Gd4 N2 S3 [C2/m] | DFT (r2SCAN) | volume 21.9 Å³ per atom
Ag2 Ca1 Se2 [P-3m1] | r2SCAN+rVV10 | volume 22.7 Å³ per atom
B1 sodium bromide, -1% uniaxial strain along [110] | PET-OMAD-S+D3(BJ) (machine-learned potential) | volume 24.4 Å³ per atom; vs experiment: unstrained NaBr (Fm-3m): volume 26.64 Å³/atom (diffraction)
SrPdAgIn [R3m] | DFT (r2SCAN) | volume 25.2 Å³ per atom
C3H14AgClN6OS3 [P-1] | r2SCAN+rVV10 | volume 10.8 Å³ per atom; vs experiment: volume 11.14 Å³/atom (100 K, diffraction)
Ag1 Hg1 P1 S4 [Pc] | DFT (r2SCAN) | volume 22.3 Å³ per atom
Sn2Ge7Si2 [P42/ncm] | HSEsol | volume 24.0 Å³ per atom
rhombohedral boron nitride, +1.5% uniaxial strain along [11-20] | r2SCAN+rVV10 | volume 8.9 Å³ per atom; vs experiment: unstrained BN (F-43m): volume 5.91 Å³/atom (diffraction)